Simulation summary

Calculations on RbAg2Be2F7 [R32, #155] with r²SCAN yield an average volume per atom of 14.8 A^3/atom.

With r²SCAN, we obtain for BaCa2O3 [P-3m1, #164] an average volume per atom of 16.0 A^3/atom.

With r2SCAN+rVV10, we obtain for Li2Al2Te3Se [C2] an average volume per atom of 27.8 A^3/atom.

With r²SCAN, we obtain for Rb2CuAgHfTe4 [C222, #21] (2 GPa) an average volume per atom of 31.3 A^3/atom.

Calculations on CeNi [Pm-3m] with optB86b-vdW yield an average volume per atom of 19.3 A^3/atom.

Calculations on Ag3PS4 [P-43n, #218] with r²SCAN yield an average volume per atom of 20.8 A^3/atom. Measurements on Ag3PS4 (Pmn21) find a volume of 21.32 Å³/atom (diffraction).

With LDA, we obtain for Ta2WVS8 [Imm2, #44] (1 GPa) an average volume per atom of 17.0 A^3/atom.

Calculations on Na2AgAcCl6 [R3, #146] with r2SCAN+rVV10 yield an average volume per atom of 26.8 A^3/atom.